Calculated properties

- Ag3TeBr (space group R3): r2SCAN with spin-orbit coupling Eg (r2SCAN+SOC) 1.10 eV
- Cs2PbSe2 (space group Ibam): r2SCAN with spin-orbit coupling Eg (r2SCAN+SOC) 1.71 eV
- chalcopyrite ZnSiAs2: r2SCAN with spin-orbit coupling Eg (r2SCAN+SOC) 1.39 eV; vs lab value: band gap = 1.7 eV
- GaTiO3I (space group R-3): r2SCAN with spin-orbit coupling Eg (r2SCAN+SOC) 1.30 eV